Calculated properties

Crystal	Symmetry	System	Method	Remark	Result	expt.
hexagonal CaCuAs	P6_3/mmc	interstitial Cu (Cu_i), under the most favorable growth conditions for the defect	r2SCAN with HSE06 band edges	-	formation energy with Fermi level in mid gap 2.27 eV	-
orthorhombic Ti4GaN2	Cmcm	Al-on-Ga substitution (Al_Ga), site fraction 1/6	PBEsol	-	density of states within about 0.4 eV of the Fermi level 0.461 states/eV per atom	-
tetragonal CrMn2Pt	I4/mmm	-	r2SCAN	-	sizes of spin moments (with spin-orbit coupling, Cr) 3.34 μB; sizes of spin moments (with spin-orbit coupling, Mn) 3.87 μB; sizes of spin moments (with spin-orbit coupling, Pt) 0.26 μB; net spin moment (with spin-orbit coupling) 4.45 μB per formula unit	-
monoclinic barium pentatitanate	P2_1/c	interstitial O (O_i)	HSE06	-	transition level above valence band (0/-2) 2.70 eV; transition level below conduction band (0/-2) 1.66 eV	-
trigonal RbK5As2	P3m1	-	PET-OMAD-S (machine-learned potential)	-	bulk modulus 13 GPa	-
orthorhombic BiSbSe3	Pnma	-	r2SCAN and r2SCAN+rVV10	-	static permittivity 46.5	-
orthorhombic Bi3AlS6	Cmc2_1	-	strained cells' levels (r2SCAN, without spin-orbit coupling)	-	holes' deformation potential 1.8 eV	-
monoclinic AlNbO4(110) covered by orthorhombic NiGe(101)	-	-	r2SCAN+rVV10	this method failed a lab check: work of separation	work of separation 1.26 J/m²	-
P-31m SrSb2O6(10-12) on R-3 MgTiO3(01-12)	-	-	r2SCAN+rVV10 with HSE06 band edges	-	valence offset (film less substrate) -1.09 eV; conduction offset (film less substrate) -1.51 eV	-
Bi2MgHfO6	P21/c	-	r2SCAN	-	mean phonon frequency (Bi) 97 cm-1; mean phonon frequency (Mg) 299 cm-1; mean phonon frequency (Hf) 153 cm-1; mean phonon frequency (O) 372 cm-1	-
W0.75Pt0.25Se2	P63/mmc	random alloy	r2SCAN+rVV10	The cell didn't keep the structure that is given, since its atoms lie 0.35 Å (rms) from their sites, so its values are those of a distorted form	mean sizes of spin moments in atomic spheres (W) 0.09 μB	-
tetragonal Nb2IrCu	P4/mmm	-	r2SCAN	-	resistivity times mean free path, ρλ (along c) 10.13 10⁻¹⁶ Ω m²	-
rhombohedral YSc2Ir9	R-3m	-	r2SCAN	-	states at the Fermi level per eV per atom of its element (Y 4d) 0.48; states at the Fermi level per eV per atom of its element (Sc 3d) 0.43; states at the Fermi level per eV per atom of its element (Ir 5d) 1.15	-
tetragonal Ti5Zn2Ga	I4/mmm	-	r2SCAN	-	electrons per atom (filled shells, Ga 4p) 2.8; band centre from the Fermi level (filled shells, Ga 4p) -2.60 eV	-
6R-tantalum diselenide	-	P = 1.5 GPa	HSE06+D3(BJ)	-	calculated band gap 0.00 eV	TaSe2 (P63/mmc) at ambient pressure: band gap = 0 eV (a metal, no gap)
Bi2PdO4	P4/ncc	electrons	r2SCAN + spin-orbit coupling	The undoped crystal's own electrons and holes change the coefficient by 10 μV/K or more up to 10¹⁹ per cm³ at 300 K, up to 10²⁰ at 600 K and up to 10²⁰ at 900 K, and the second set's often at heavier doping and lower temperature too. Those values, of which some even have their sign reversed, hang on the gap, and on giving electrons and holes the same relaxation time. r2SCAN usually makes a gap too narrow. HSE06 gives these bands a gap of 1.43 eV	Seebeck coefficient at 600 K (doping 1e+19 per cm³) -43 μV/K; Seebeck coefficient at 600 K (doping 1e+20 per cm³) -190 μV/K; Seebeck coefficient at 600 K (doping 1e+21 per cm³) -73 μV/K	-
orthorhombic YbPt2Si	Pnma	-	r2SCAN	-	states at the Fermi level per eV per atom of its element (Yb 5d) 0.41; states at the Fermi level per eV per atom of its element (Yb 4f) 3.98; states at the Fermi level per eV per atom of its element (Pt 5d) 0.21; states at the Fermi level per eV per atom of its element (Si 3p) 0.27	-
monoclinic Zr2Pt2SnGe	Pm	-	r2SCAN shifted to the HSE06 gap	-	calculated onset above band gap 0.72 eV; onset of direct absorption at 10 per μm 2.35 eV; direct absorption at 589 nm 0.83 per μm; efficiency of an ideal solar cell 0.5 μm thick by direct absorption 13.9 %	-
rhombohedral SrAgTeBr	R-3m	-	r2SCAN+rVV10	-	energy above hull 37 meV/atom; cohesive energy 3.69 eV/atom; density 5.36 g/cm³; formation energy with spin-orbit coupling -1.406 eV/atom	-
rhombohedral Ga2Al3P3N2	R3m	-	PBEsol	-	energy of formation -0.44 eV per atom	-
wurtz-stannite Li2CdSiS4	-	interstitial H atom (H_i), under the most favorable growth conditions for the defect	r2SCAN with HSE06 band edges	-	formation energy with Fermi level in mid gap 1.58 eV	-
4H-silicon carbide	-	Al hopping between interstitial positions, singly positive	HSE06	-	migration barrier (within the (0 0 1) plane) 1.27 eV	-
trigonal AcAuSbH	P3m1	-	r2SCAN	-	volume 22.5 Å³ per atom	-
orthorhombic In5SnBi2	Pbam	-	r2SCAN+rVV10	-	interband ε2 (3 eV) 10; interband ε2 (5 eV) 1.8	-